Simulation summary

## Sc4Pd2AuGa in R-3m, no. 166
PBEsol results
N(E) within ~0.4 eV of E_F: 0.747 states/eV per atom

## Ru in Fm-3m
PBEsol results
N(E) within ~0.4 eV of E_F: 1.029 states/eV per atom

## ScRhNiZn in F-43m
r²SCAN results
N(E) within ~0.4 eV of E_F: 0.454 states/eV per atom

## Zr3Te in I-4, no. 82
LDA results
N(E) within ~0.4 eV of E_F: 0.846 states/eV per atom

## Ru5NiAl6 in P4/mmm, no. 123, substitutional gold impurity at the ruthenium site (site 2 of 3), 1 in 20
mBEEF results
N(E) within ~0.4 eV of E_F: 0.549 states/eV per atom

## Hf3NbRh12 in Im-3m, at 6 GPa
PBEsol results
N(E) within ~0.4 eV of E_F: 0.794 states/eV per atom

## Co7P4 in P-6m2, no. 187
LDA results
N(E) within ~0.4 eV of E_F: 1.017 states/eV per atom
electron spin polarization in an energy window around E_F: -23.67 %
highest spin moment of any atom: 0.655 μ_B

## Pt2NiAgCu8 in P2/m
HSE06 results
N(E) within ~0.4 eV of E_F: 0.277 states/eV per atom

## ZrVTe4 in P-3m1, 1 + 1 superlattice
LDA results
N(E) within ~0.4 eV of E_F: 0.669 states/eV per atom
electron spin polarization in an energy window around E_F: 46.52 %
highest spin moment of any atom: 1.270 μ_B

## L10 CoPt in P4/mmm, no. 123
rMS-RPBEl results
N(E) within ~0.4 eV of E_F: 0.888 states/eV per atom
electron spin polarization in an energy window around E_F: -52.82 %
highest spin moment of any atom: 2.043 μ_B
lab value: ordered moment = 1.7 μB (for Co, on a powder)

## LaPd4Hg in F-43m, no. 216
PBEsol results
N(E) within ~0.4 eV of E_F: 0.411 states/eV per atom

## In6P3NSb2 in P3m1
HISS results
N(E) within ~0.4 eV of E_F: 0.064 states/eV per atom

## Hf2PtAl2 in P4/mbm, no. 127, neutral interstitial platinum, 40-atom cell
r²SCAN results
N(E) within ~0.4 eV of E_F: 0.302 states/eV per atom

## body-centered cubic molybdenum
OFR2 results
N(E) within ~0.4 eV of E_F: 0.653 states/eV per atom

## Co2SiGe in C2/m, no. 12, 2 + 2 superlattice
LDA results
N(E) within ~0.4 eV of E_F: 0.669 states/eV per atom

## vanadium monosulfide in P-6m2, no. 187
r²SCAN+D3(BJ)-ATM+SOC results
N(E) within ~0.4 eV of E_F: 0.674 states/eV per atom

## Cu3ZnAl2 in Imma, no. 74, -3.6% biaxial strain in the (001) plane
MGGAC results
N(E) within ~0.4 eV of E_F: 0.167 states/eV per atom

## TaMnNiRh in I-4m2, +1.5% uniaxial strain along [001], other dimensions held
HSE06 results
remark: doubtful: it relaxed to a cell whose proportions differ from the given one's by over 8%
N(E) within ~0.4 eV of E_F: 0.329 states/eV per atom
highest spin moment of any atom: 4.276 μ_B
ΔE vs. the undeformed cell: 3.183 meV/atom
uniaxial stress (tension positive): 4.810 GPa

## Mn2Pd4InSn in R-3m, no. 166, spins ferromagnetic
vdW-DF-cx results
N(E) within ~0.4 eV of E_F: 0.474 states/eV per atom
electron spin polarization in an energy window around E_F: -22.38 %
highest spin moment of any atom: 4.024 μ_B

## YbNiPtAs2 in Cmme, no. 67, 1 + 1 superlattice
LDA results
remark: doubtful
N(E) within ~0.4 eV of E_F: 0.486 states/eV per atom

## La2Cu4Ga3Sn in C222, no. 21, substitutional silicon impurity at the gallium site (5-fold site), 1 in 9
HISS results
N(E) within ~0.4 eV of E_F: 0.384 states/eV per atom

## Mg2PdBi in P4/mmm, no. 123, substitutional silver impurity at the magnesium site, 1 in 16
HSE06 results
N(E) within ~0.4 eV of E_F: 0.295 states/eV per atom

## Pt3Sn2Pb in R32, no. 155
PBEsol results
N(E) within ~0.4 eV of E_F: 0.402 states/eV per atom

## MoCu3RuNi3 in Pmm2, no. 25
PBEsol results
N(E) within ~0.4 eV of E_F: 1.144 states/eV per atom
Voigt–Reuss–Hill shear modulus: 69.42 GPa
modulus of elasticity (Hill average): 188.7 GPa
highest phonon frequency at q = 0 for the cell used in the calculation: 300.4 cm-1
ΔE_mix vs. Pmm2 MoRu4Ni3 and Pmm2 MoCu4Ni3: 74.15 meV/atom
Hill-averaged Poisson ratio: 0.359